Simulation summary

LaSe₂ (lanthanum diselenide) (No. 28) by r2SCAN+rVV10 → volume 26 Å³ per atom
B₃P₂N (No. 156) by DFT-PBEsol → volume 10 Å³ per atom
LaVO₂(IO₃)₄·H₂O (No. 4) by DFT-r2SCAN → volume 14 Å³ per atom [experiment: volume 14.03 Å³/atom (293 K, diffraction)]
Cd2AuGaTe4 (I-42m) by r2SCAN+rVV10 → volume 32 Å³ per atom
La₃YNi₄ (No. 25) by DFT-r2SCAN → volume 22 Å³ per atom
Zn₃V₂O₈ (zinc orthovanadate) (No. 2) by DFT-PBEsol → volume 12 Å³ per atom
zinc blende lead sulfide by MS1 → volume 36 Å³ per atom [experiment: PbS (Fm-3m): volume 26.06 Å³/atom (250 K, diffraction)]
C₁₄H₁₀N₄Se₄ (No. 2), at p = 1 GPa by r2SCAN+D3(BJ) → volume 11 Å³ per atom